| Crystal | Symmetry | System | Method | Remark | Result | lab value |
|---|---|---|---|---|---|---|
| V2RuIr5 | Pbam | - | r2SCAN | - | unscreened Drude ħω_p 5.06 eV; unscreened plasma energy (minimum over polarisation directions) 4.99 eV; percentage of solar radiation absorbed by an opaque slab 30 %; VLT (10 nm film) 7 %; width of the hyperbolic frequency range 0.00 eV; average interband ε₂ between 800 and 2500 nm 64 | - |
| CaO₂H₂(0001)/LiCl(100) heterojunction | - | - | r2SCAN+rVV10 with HSE06 band edges | - | band offset VBM(CaO₂H₂) − VBM(LiCl) 1.61 eV; band offset CBM(CaO₂H₂) − CBM(LiCl) -0.138 eV | - |
| SrAg2GeS3Se | P1 | - | r2SCAN | - | hole effective mass mh* harmonically averaged over directions 0.416 m_0; shear modulus (VRH average) 16.88 GPa; Hill-averaged Young's modulus 44.95 GPa; Poisson's ratio (Voigt–Reuss–Hill average) 0.332; vL (polycrystal) 3.704 km/s; vt (polycrystal) 1.858 km/s | - |
| amorphous Zn63Al22W10Mg5 oxide | - | - | r2SCAN+rVV10 | a learned potential made the glass | Cahill-Pohl minimum thermal conductivity at 300 K 0.97 W m-1 K-1; κ_min (Cahill-Pohl, high-T limit) 1.1 W m-1 K-1; longitudinal speed of sound 5.13 km/s; shear wave velocity 2.59 km/s | - |
| Mg1 Ta2 Zr1 | P4mm, No. 99 | same cell size and shape as MgHf₂Zr | sX-LDA | - | calculated band-gap energy 0.0 eV | - |
| Cr1 O48 Ta16 Zn7 | Cmmm, No. 65 | (100) surface plane | r2SCAN | may be polar | E_surf 1.1 J/m2 | - |
| Ba3 Ca4 Mg3 O24 Si6 Sr2 | P3, No. 143 | - | r2SCAN | - | elastic shear modulus 66.4 GPa; Young's modulus E 166 GPa; Poisson's ratio ν 0.25; crystallographic density Dx 4.29 g/cc; bulk modulus (K) 112 GPa; Ranganathan–Ostoja-Starzewski anisotropy index 0.24 | - |
| Ca1 Hf12 Li3 N16 | Im3̄m, No. 229 | - | r2SCAN | - | volume 11 Å³ per atom | - |
| Be1 N2 Sn1 | Pna2₁, No. 33 | - | r2SCAN | - | max. phonon frequency 831 1/cm; highest LO phonon frequency at Γ 831 1/cm; arithmetic mean of the phonon frequencies 473 1/cm; Debye temperature from the first moment of the phonon density of states 908 K; largest phonon band gap 131 1/cm; zero-point energy (ZPE) 88.0 meV/atom | - |
| InGa3Al2P6 | C222 | - | vdW-DF3-opt1 | - | calculated smallest direct gap 1.649 eV | - |
| Mn1 O6 Sn1 Te1 | P3̄1c, No. 163 | - | r2SCAN+U | - | net spin moment 0.0 μB/atom | Mn1 O6 Sn1 Te1 (chiral trigonal, MnSb2O6 type, P321): saturation moment per atom 0.5444 μB (powder, 2.5 K, pulsed-field magnetisation) |
| Eu1 Ge1 Li2 S4 | I4̄2m, No. 121 | temp. 600 K | r2SCAN | - | median mean free path (MFP) of heat-conducting phonons 8.5 nm; median velocity of the phonons responsible for heat conduction 2.3 km/s; median relaxation time of heat-carrying phonons 3.4 ps | - |
| Na2ScPuSe4 | P2/m | - | HSE06 | - | calculated smallest direct band-gap energy Eg,dir 1.57 eV | - |
| F8 Rh1 Zn2 | C2/m, No. 12 | - | r2SCAN | - | μ_0M_s 0.089 T | - |
| HfNbSn2S8 | - | neutral Sn vacancy (site 2 of 2) in a sheet, 36-atom cell | PBEsol | doubtful | workfunction 6.2 eV | - |
| Cd1 O2 Zn1 | R3m, No. 160 | - | PBEsol | doubtful | direction-averaged lattice contribution to the thermal conductivity at 300 K 6.493 W m-1 K-1; c-axis κ_lat at 300 K 3.599 W m-1 K-1; Tr(κL)/3 at 300 K with zero isotopic mass variance 6.679 W m-1 K-1 | - |